Within DFT (LDA), monoclinic intermetallic AgAuNi4Sn4 [Pm] is found to have a near-Fermi-level density of states (DOS, window half-width ≈ 0.2 eV) of 0.357 states/eV per atom.

tetragonal TaGeSi [P4/nmm] was studied in DFT (r2SCAN), where its near-Fermi-level density of states (DOS, window half-width ≈ 0.2 eV) equals 0.260 states/eV per atom, its polarization-averaged intraband plasma energy equals 5.713 eV, its free-carrier plasma energy in the ab plane equals 6.119 eV, its ωp ∥ c equals 4.797 eV, its ρ0λ averaged over transport directions equals 13.41 10⁻¹⁶ Ω m² and its resistivity–mean free path product in the basal plane equals 12.06 10⁻¹⁶ Ω m².

Within DFT (r2SCAN), cubic intermetallic CoCuAl2 [Fm-3m] is found to have a near-Fermi-level density of states (DOS, window half-width ≈ 0.2 eV) of 0.509 states/eV per atom and an average Fermi velocity of 5.541 10⁵ m/s.

Within optB88-vdW, Be [P63/mmc] is found to have a near-Fermi-level density of states (DOS, window half-width ≈ 0.2 eV) of 0.059 states/eV per atom, a polarization-averaged intraband plasma energy of 5.593 eV, a free-carrier plasma energy in the ab plane of 5.993 eV, an ωp ∥ c of 4.690 eV, a ρ0λ averaged over transport directions of 19.74 10⁻¹⁶ Ω m² and a resistivity–mean free path product in the basal plane of 17.68 10⁻¹⁶ Ω m².

monoclinic intermetallic Ni3Al4 [C2/m] (-0.5% uniaxial strain along [010]) was studied in DFT (PBEsol), where its near-Fermi-level density of states (DOS, window half-width ≈ 0.2 eV) equals 0.492 states/eV per atom.

LuRu2Sn [Fm-3m] was studied in AM05, where its near-Fermi-level density of states (DOS, window half-width ≈ 0.2 eV) equals 1.176 states/eV per atom and its average Fermi velocity equals 2.670 10⁵ m/s.

Within DFT (LDA), a (100) film of NaAlSi (about 8 Å thick, with Sn for the outermost Al) (remark: doubtful) is found to have a near-Fermi-level density of states (DOS, window half-width ≈ 0.2 eV) of 0.159 states/eV per atom.

Within DFT (PBE), L12 TiPd3 (on the lattice of TiZn3) (remark: doubtful) is found to have a near-Fermi-level density of states (DOS, window half-width ≈ 0.2 eV) of 0.360 states/eV per atom.

Within DFT (LDA), the monoclinic intermetallic LiSn(110) surface [P2/m] (10.8 Å film) (remark: doubtful) is found to have a near-Fermi-level density of states (DOS, window half-width ≈ 0.2 eV) of 0.342 states/eV per atom.

Within DFT (r2SCAN), TiNi2Zr [Fm-3m] is found to have a near-Fermi-level density of states (DOS, window half-width ≈ 0.2 eV) of 1.193 states/eV per atom and an average Fermi velocity of 3.316 10⁵ m/s.

tetragonal intermetallic LaAgPb2 [P4/nmm] was studied in DFT (PBEsol), where its near-Fermi-level density of states (DOS, window half-width ≈ 0.2 eV) equals 0.536 states/eV per atom, its GH equals 25.94 GPa, its isotropic Young's modulus in the Voigt–Reuss–Hill (VRH) scheme equals 67.88 GPa, its c11 equals 95.76 GPa, its c12 equals 46.45 GPa and its c13 equals 42.76 GPa.

Within DFT (r2SCAN), B2 LuAu [Pm-3m] (+1.5% biaxial strain in the (001) plane) is found to have a near-Fermi-level density of states (DOS, window half-width ≈ 0.2 eV) of 0.466 states/eV per atom, an average Fermi velocity of 7.689 10⁵ m/s, a polarization-averaged intraband plasma energy of 6.181 eV, a free-carrier plasma energy in the ab plane of 6.234 eV, an ωp ∥ c of 6.076 eV and a ρ0λ averaged over transport directions of 11.10 10⁻¹⁶ Ω m².

Within DFT (PBE), AgMo [Cmme] is found to have a near-Fermi-level density of states (DOS, window half-width ≈ 0.2 eV) of 0.603 states/eV per atom and an average Fermi velocity of 5.601 10⁵ m/s.

Within DFT (PBE), CrB-type NbB [Cmcm] (+1% uniaxial strain along [010]) is found to have a near-Fermi-level density of states (DOS, window half-width ≈ 0.2 eV) of 0.244 states/eV per atom, an average Fermi velocity of 5.873 10⁵ m/s, an E_strain of 1.582 meV atom⁻¹ and a uniaxial stress (tension positive) of 4.306 GPa.

tetragonal RuIrGeSi [P4mm] was studied in DFT (PBEsol), where its near-Fermi-level density of states (DOS, window half-width ≈ 0.2 eV) equals 0.485 states/eV per atom, its average Fermi velocity equals 4.901 10⁵ m/s, its GH equals 62.73 GPa, its isotropic Young's modulus in the Voigt–Reuss–Hill (VRH) scheme equals 173.2 GPa, its c11 equals 411.2 GPa and its c12 equals 129.5 GPa.

Within revPBE, WTaCuAl5 [P4/mmm] is found to have a near-Fermi-level density of states (DOS, window half-width ≈ 0.2 eV) of 0.372 states/eV per atom.

tetragonal intermetallic RuCoPtNi [P4mm] was studied in DFT (PBEsol), where its near-Fermi-level density of states (DOS, window half-width ≈ 0.2 eV) equals 1.242 states/eV per atom, its average Fermi velocity equals 2.880 10⁵ m/s, its spin polarisation of the electronic states near the Fermi level equals -26.33 % and its largest atomic spin magnetic moment equals 1.062 μ_B.

rock-salt ScS (at 4 GPa) was studied in DFT (r2SCAN), where its near-Fermi-level density of states (DOS, window half-width ≈ 0.2 eV) equals 0.489 states/eV per atom, its average Fermi velocity equals 7.806 10⁵ m/s, its polarization-averaged intraband plasma energy equals 6.887 eV and its ρ0λ averaged over transport directions equals 8.517 10⁻¹⁶ Ω m².

hexagonal VSi2 was studied in DFT (PBEsol), where its near-Fermi-level density of states (DOS, window half-width ≈ 0.2 eV) equals 0.583 states/eV per atom, its GH equals 157.6 GPa, its isotropic Young's modulus in the Voigt–Reuss–Hill (VRH) scheme equals 369.4 GPa, its c11 equals 395.2 GPa, its c12 equals 62.16 GPa and its c13 equals 79.22 GPa. As measured, VSi2 (P6222) has a shear modulus of 147.9 GPa (single crystal, Hill average of measured single-crystal elastic constants), a Young's modulus of 331 GPa, a C11 of 357.8 GPa (experimental value quoted from Chu et al. 1996), a C12 of 50.6 GPa (experimental value quoted from Chu et al. 1996) and a C13 of 68.1 GPa (experimental value quoted from Chu et al. 1996).

cubic NbO (niobium oxide) [Pm-3m] was studied in DFT (LDA), where its near-Fermi-level density of states (DOS, window half-width ≈ 0.2 eV) equals 0.364 states/eV per atom.

Within PW91, SrSi2 [P6/mmm] is found to have a near-Fermi-level density of states (DOS, window half-width ≈ 0.2 eV) of 0.575 states/eV per atom and an average Fermi velocity of 6.435 10⁵ m/s.

hexagonal intermetallic Au2BiSn [P-6m2] was studied in MS2, where its near-Fermi-level density of states (DOS, window half-width ≈ 0.2 eV) equals 0.447 states/eV per atom.

trigonal NbAlN2 (niobium aluminum nitride) [P3m1] (on the lattice of WAlN2) was studied in TPSS, where its near-Fermi-level density of states (DOS, window half-width ≈ 0.2 eV) equals 0.515 states/eV per atom and its average Fermi velocity equals 2.421 10⁵ m/s.

Within RPBE, zinc-blende Sn0.5Ge0.5 (-0.8% biaxial strain in the (001) plane) is found to have a near-Fermi-level density of states (DOS, window half-width ≈ 0.2 eV) of 0.023 states/eV per atom.

beta1-NiZn [P4/mmm] was studied in DFT (PBE), where its near-Fermi-level density of states (DOS, window half-width ≈ 0.2 eV) equals 0.309 states/eV per atom and its average Fermi velocity equals 7.595 10⁵ m/s.

Within DFT (r2SCAN), tetragonal intermetallic MoRuCo2 [P4/mmm] (on the lattice of TaRuCo2) is found to have a near-Fermi-level density of states (DOS, window half-width ≈ 0.2 eV) of 0.811 states/eV per atom, an average Fermi velocity of 3.321 10⁵ m/s, a spin polarisation of the electronic states near the Fermi level of -35.24 % and a largest atomic spin magnetic moment of 1.046 μ_B.

Within DFT (PBEsol), hexagonal intermetallic LiPd [P-6m2] is found to have a near-Fermi-level density of states (DOS, window half-width ≈ 0.2 eV) of 0.330 states/eV per atom, an average Fermi velocity of 7.458 10⁵ m/s, a polarization-averaged intraband plasma energy of 6.321 eV, a free-carrier plasma energy in the ab plane of 7.346 eV, an ωp ∥ c of 3.455 eV and a ρ0λ averaged over transport directions of 10.26 10⁻¹⁶ Ω m².

tetragonal intermetallic TaW3 [P4/mmm] was studied in DFT (PBEsol), where its near-Fermi-level density of states (DOS, window half-width ≈ 0.2 eV) equals 0.366 states/eV per atom, its average Fermi velocity equals 7.723 10⁵ m/s, its polarization-averaged intraband plasma energy equals 7.286 eV, its free-carrier plasma energy in the ab plane equals 7.287 eV, its ωp ∥ c equals 7.283 eV and its ρ0λ averaged over transport directions equals 8.939 10⁻¹⁶ Ω m².

Within DFT (r2SCAN), rock-salt NbC [Fm-3m] (+3% biaxial strain in the (001) plane, other dimensions held) is found to have a near-Fermi-level density of states (DOS, window half-width ≈ 0.2 eV) of 0.381 states/eV per atom, an average Fermi velocity of 7.990 10⁵ m/s, a polarization-averaged intraband plasma energy of 7.325 eV, a free-carrier plasma energy in the ab plane of 7.267 eV, an ωp ∥ c of 7.441 eV and a ρ0λ averaged over transport directions of 7.408 10⁻¹⁶ Ω m².

CrB-type VB [Cmcm] was studied in LDA (VWN), where its near-Fermi-level density of states (DOS, window half-width ≈ 0.2 eV) equals 0.301 states/eV per atom and its average Fermi velocity equals 3.898 10⁵ m/s.

Nb (at 12 GPa) was studied in WC, where its near-Fermi-level density of states (DOS, window half-width ≈ 0.2 eV) equals 1.407 states/eV per atom, its average Fermi velocity equals 5.976 10⁵ m/s, its polarization-averaged intraband plasma energy equals 9.944 eV and its ρ0λ averaged over transport directions equals 3.660 10⁻¹⁶ Ω m². As measured, Nb (Im-3m) at ambient pressure has a plasma energy of 7.91 eV (from infrared Drude fit, optical) and a product of resistivity and mean free path of 3.7 10⁻¹⁶ Ω m² (the empirical constant of Goodman and Kuhn).

Within DFT (PBE), the (100) facet of tetragonal Li2AuNiO4 (lithium gold nickel oxide) [I-4m2] (4.3 Å film) (remark: doubtful) is found to have a near-Fermi-level density of states (DOS, window half-width ≈ 0.2 eV) of 0.300 states/eV per atom.